First-principles data

MACE-MPA-0 (machine-learned potential) predicts that monoclinic PdPt5 in C2/m has a volume of 16 Å³ per atom. vdW-DF2 predicts that tetragonal BaMn2Sb2 in I4/mmm has a volume of 30 Å³ per atom. PET-OMat-S (machine-learned potential) gives orthorhombic CdBe4S2Se3 in Imm2 (under uniaxial strain of +3% in the [010] direction) a volume of 18 Å³ per atom. PBEsol gives cubic Ti4Pt4Si3Ge in P-43m a volume of 17 Å³ per atom. r²SCAN+rVV10 gives Tl4Nd3BiS8 in R-3m a volume of 27 Å³ per atom. r²SCAN predicts that rhombohedral Ca2Fe6O11 in R-3m has a volume of 15 Å³ per atom. HSE06+D3(BJ) gives triclinic C20H14N2O8 in P-1 (under 4 GPa) a volume of 8 Å³ per atom. When C20H14N2O8 (P-1) at ambient pressure is measured, the volume is 9.84 Å³/atom (296 K, diffraction). r²SCAN predicts that orthorhombic ZnFe2S3 in Cmc21 has a volume of 19 Å³ per atom. HSE06 gives tetragonal ZnHfN2 in I41/amd a volume of 11 Å³ per atom. r²SCAN+rVV10 predicts that Ca2Cu2OI5 in C2/m has a volume of 30 Å³ per atom. r²SCAN+rVV10 gives K3InPa2Te6 in C2/m a volume of 37 Å³ per atom. r²SCAN+rVV10 predicts that Tl2SiS3 in C2/m has a volume of 26 Å³ per atom. MEAM (force field) predicts that Rh in R-3m has a volume of 14 Å³ per atom. In experiments on Rh (Fm-3m), the volume is 13.75 Å³/atom (diffraction). HSE06+D3(BJ) predicts that monoclinic Hf2VTe6 in C2/m has a volume of 28 Å³ per atom. r²SCAN gives tetragonal PrCdSbO in P4/nmm a volume of 23 Å³ per atom. HSE06 predicts that NaLiBa2B2S6 in P21/c has a volume of 24 Å³ per atom. r²SCAN gives monoclinic K2PO4 in P21/c a volume of 16 Å³ per atom. PET-OMat-S (machine-learned potential) predicts that SrCa3MgIn3 in R3m has a volume of 30 Å³ per atom. PBEsol predicts that monoclinic LaCoB2 in Cc has a volume of 15 Å³ per atom. r²SCAN+rVV10 gives hexagonal ScMnGe in P-62m a volume of 17 Å³ per atom. r²SCAN predicts that RaBi2F12 in P1 has a volume of 17 Å³ per atom. r²SCAN predicts that La2Mn3ZnGe4 in P-4m2 has a volume of 20 Å³ per atom. HSE06 gives tetragonal LiZnBN2 in I-4m2 a volume of 12 Å³ per atom. r²SCAN+rVV10 gives V2S in P4/nmm a volume of 14 Å³ per atom. MACE-MPA-0 (machine-learned potential) predicts that Mg2CdGe4O7 in R3m has a volume of 17 Å³ per atom. r²SCAN+rVV10 predicts that monoclinic Ir2BiSb5 in C2/m has a volume of 26 Å³ per atom. LDA gives half-Heusler ZrCoBi (under uniaxial strain of +2% in the [110] direction) a volume of 19 Å³ per atom. r²SCAN gives triclinic Cr5C2Se in P-1 a volume of 12 Å³ per atom. r²SCAN predicts that tetragonal CsMn2P2 in I4/mmm has a volume of 24 Å³ per atom. Measurements on it find a volume of 23.87 Å³/atom (diffraction). SevenNet-0 (machine-learned potential) gives rhombohedral Nb2CrMo3 in R-3m a volume of 16 Å³ per atom. r²SCAN gives tetragonal YCu4Al8 in I4/mmm a volume of 15 Å³ per atom. r²SCAN gives BaY2SnSe6 in Ima2 a volume of 27 Å³ per atom.